First-principles data

At the DFT (LDA) level, ordered CdSe$_{0.5}$Te$_{0.5}$ (space group I$\bar{4}$2d) (at 2 GPa) shows a calculated bandgap energy of 0.7 eV.

At the hybrid DFT (HSE06) level, W$_{2}$MoTe$_{6}$ (space group P$\bar{6}$m2) shows a calculated bandgap energy of 1.3 eV.

According to r²SCAN+rVV10, Ba$_{3}$YbInS$_{6}$ (space group R$\bar{3}$c) has a calculated bandgap energy of 0.1 eV.

At the M06-HF level, lonsdaleite (C) (space group P6$_{3}$/mmc) (initial structure: lonsdaleite) shows a calculated bandgap energy of 9.1 eV. Experimentally, C (adamantine) has a band gap of 5.6 eV (300 K).

At the hybrid DFT (HSE06) level, fcc Cu (+1% isotropic strain within the (110) plane) shows a calculated bandgap energy of 0.0 eV. As measured, unstrained Cu (Fm-3m) has a band gap of 0 eV (a metal, no gap).

According to GW (G0W0 from r²SCAN), B2 BaTe has a calculated bandgap energy of 1.9 eV.

At the hybrid DFT (HSE06) level, CsLiPdF6 (space group P312) shows a calculated bandgap energy of 4.5 eV.

According to DFT (r2SCAN), Ca$_{2}$Rh$_{2}$Cd (space group Immm) has a calculated bandgap energy of 0.0 eV.

At the hybrid DFT (HSE06) level, Ti$_{2}$RhPtPb$_{2}$ (space group P$\bar{6}$m2) shows a calculated bandgap energy of 0.0 eV.

At the DD-r²SCANH with spin-orbit coupling level, BaLa$_{2}$ZnS$_{5}$ (space group I4/mcm) shows a calculated bandgap energy of 2.8 eV.

According to hybrid DFT (HSE06), CrHfTe$_{4}$ (space group P2/m) has a calculated bandgap energy of 0.0 eV.

At the hybrid DFT (HSE06) level, alpha-UO$_{3}$ (space group P$\bar{3}$m1) shows a calculated bandgap energy of 3.0 eV. In experiments on UO3 (P-3m1), the band gap is 2.26 eV (film, UV-vis spectroscopy).

According to hybrid DFT (HSE06), CaLa$_{2}$PtO$_{6}$ (space group P2$_{1}$/c) has a calculated bandgap energy of 4.1 eV.

At the hybrid DFT (HSE06) level, Cs$_{2}$PtICl$_{3}$ (space group Amm2) shows a calculated bandgap energy of 2.9 eV.

According to AM05, PbHg$_{4}$Se$_{2}$Te$_{3}$ (space group I$\bar{4}$m2) has a calculated bandgap energy of 0.3 eV.

At the DFT (r2SCAN) level, SrPdP (space group P6$_{3}$/mmc) shows a calculated bandgap energy of 0.0 eV.

At the DFT (PBEsol) level, a thin film exposing the (010) face of MoPt$_{2}$Si$_{2}$Ge (about 9 Å thick, orientation given in the ordered crystal's axes, with tin in place of the outermost silicon) shows a calculated bandgap energy of 0.0 eV.

According to hybrid DFT (HSE06), NiCoGaO$_{4}$ (space group P4$_{1}$22) has a calculated bandgap energy of 3.4 eV.

According to hybrid DFT (HSE06), BaHBr (space group P4/nmm) has a calculated bandgap energy of 4.1 eV.

At the hybrid DFT (HSE06) level, ScIn2AlO6 (space group C2/m) shows a calculated bandgap energy of 3.2 eV.

At the HSEsol level, Ti$_{2}$Ni$_{3}$ (space group I4/mmm) shows a calculated bandgap energy of 0.0 eV.

According to hybrid DFT (HSE06), InGeGaTe3 (space group Fmm2) has a calculated bandgap energy of 0.0 eV.

At the DFT (r2SCAN) level, Cu$_{2}$Zn$_{8}$Al (space group C2/m) shows a calculated bandgap energy of 0.0 eV.

According to hybrid DFT (HSE06), cubic perovskite PbHfO$_{3}$ has a calculated bandgap energy of 3.5 eV. In the lab, PbHfO3 (perovskite, Pbam) shows a band gap of 3.4 eV (optical measurement).

At the hybrid DFT (HSE06) level, CsIn$_{5}$S$_{8}$ (space group C2/m) shows a calculated bandgap energy of 2.3 eV.

At the DFT (r2SCAN) level, Nb$_{3}$Ir$_{2}$Pt (space group P4/mmm) shows a calculated bandgap energy of 0.0 eV.

At the hybrid DFT (HSE06) level, LiMoSb$_{2}$O$_{8}$ (space group Cmmm) shows a calculated bandgap energy of 1.1 eV.

At the DFT (r2SCAN) level, IrPt$_{2}$ (space group I4/mmm) shows a calculated bandgap energy of 0.0 eV.

At the hybrid DFT (HSE06) level, NaAgInBr$_{6}$ (space group P312) shows a calculated bandgap energy of 0.0 eV.

According to hybrid DFT (HSE06), Rh$_{5}$CuIn$_{4}$ (space group P4/mmm) has a calculated bandgap energy of 0.0 eV.

According to r²SCAN+rVV10, CrZrSe$_{3}$F (space group P3m1) has a calculated bandgap energy of 0.8 eV.

According to HSE06+D3(BJ), Ga$_{2}$Te$_{3}$Se$_{2}$ (space group C2/m) has a calculated bandgap energy of 1.1 eV.